Simulation summary

Calculations on O5 Rb1 Ta1 Ti1 [Pnma, no. 62] with hybrid DFT (HSE06) yield a calculated E$_{gap}$ of 5.1 eV.

With r²SCAN+SOC, we obtain for Au1 Mg1 O2 [Cmmm, no. 65] (remark: The undoped crystal's own electrons and holes change the coefficient by 10 μV/K or more up to 10²⁰ per cm³ at 300 K, up to 10²⁰ at 600 K and up to 10²¹ at 900 K, and the second set's often at heavier doping and lower temperature too. Those values, of which some even have their sign reversed, hang on the overlap, and on giving electrons and holes the same relaxation time. r2SCAN can close a real gap. HSE06 gives these bands a gap of 0.37 eV) an undoped electrical conductivity over relaxation time along the c axis at room temperature of 33 ×10¹⁸ per Ω m s, an undoped electrical conductivity over relaxation time along the c axis at 600 K of 43 ×10¹⁸ per Ω m s and an undoped electrical conductivity over relaxation time along the c axis at 900 K of 58 ×10¹⁸ per Ω m s.

Calculations on C12H12NaO12Sm [C2221] with hybrid DFT (HSE06) (remark: 4f levels left out) yield a calculated E$_{gap}$ of 3.8 eV.

With r²SCAN+SOC, we obtain for Y2Fe3Co [R-3m] a spin-only saturation magnetization μ₀M_s of 0.81 T.

With hybrid DFT (HSE06), we obtain for Fe1 O6 Ru1 Sr2 [Fm$\bar{3}$m, no. 225] a heat of formation of -2.1 eV atom⁻¹.

With DFT (r2SCAN), we obtain for Au1 Pd2 Ti2(001) surface [Cmcm, no. 63] an E$_{vac}$ − E$_{F}$ of 4.4 eV.

Calculations on C1 Hf1 Sc2 Sn1 [P4/mmm, no. 123] with hybrid DFT (HSE06) yield a D(E) averaged from about 0.2 eV below to about 0.2 eV above E$_{F}$ of 0.421 states/eV per atom.

With r²SCAN+D3, we obtain for monoclinic WO$_{2}$ an atomic volume of 11 A^3/atom. Experimentally, WO2 (P21/c) has a volume of 11.09 Å³/atom (diffraction).

With r²SCAN with independent particles and HSE06's gap, where absorption reaches 1 per μm, we obtain for BiInO3 [Pna21] (gap: HSE06, wavelength: 589, thickness: 500) (remark: by direct transitions alone, 0.14 eV above the indirect gap) an absorption onset (α = 1 μm⁻¹) of 4.36 eV.

Calculations on C2H10AlN [P21/c] with r²SCAN+rVV10 shifted to the HSE06 gap yield an absorption threshold for vertical transitions at α = 1 μm⁻¹ of 6.59 eV, a calculated onset energy in excess of the band gap E$_{g}$ of 0.25 eV, an absorption threshold for vertical transitions at α = 10 μm⁻¹ of 7.17 eV, an absorption coefficient at 589 nm from direct transitions of 0.00 per μm and an ideal solar cell efficiency for a 0.5 μm thick absorber with direct absorption only of 0.0 %.

With r²SCAN+rVV10, we obtain for O5 Ti1 W1 [P2$_{1}$2$_{1}$2$_{1}$, no. 19] a heat of formation of -2.8 eV atom⁻¹.

With r²SCAN+rVV10, we obtain for As1 Ge1 P1 [C2, no. 5] a shear modulus of 20.7 GPa, an elastic modulus (E) of 49.2 GPa, a Poisson's coefficient ν of 0.19, a crystal density of 3.89 g/cm³, a bulk modulus of 22.0 GPa and an elastic anisotropy (universal index) of 2.8.

With r²SCAN+rVV10, we obtain for ZnTe(100) [F$\bar{4}$3m] covered by CoPt(001) [P4/mmm] (remark: this method failed a lab check: work of separation) an interfacial work of separation of 2.01 J m⁻².

With r²SCAN+D3(BJ), we obtain for Mo2 O8 Zr1 [P$\bar{3}$m1, no. 164] an electron band mass of 0.85 m₀.

With DFT (r2SCAN), we obtain for Fe3Ge2 [P-6m2] a saturation magnetization of 1.19 T and a spin polarization ratio at the Fermi level of -34 %. Experiment gives Fe1.5Ge (alloy, Ni2In type, P63/mmc) a saturation moment per atom of 0.84 μB.

With r²SCAN+rVV10, we obtain for Mg1 Sb4 Se7 [C2/m, no. 12] a C$_{11}$ of 62.0 GPa, a C$_{12}$ of 29.4 GPa, a C$_{13}$ of 14.4 GPa, a C$_{22}$ of 90.4 GPa, a C$_{23}$ of 14.6 GPa and a C$_{33}$ of 38.6 GPa.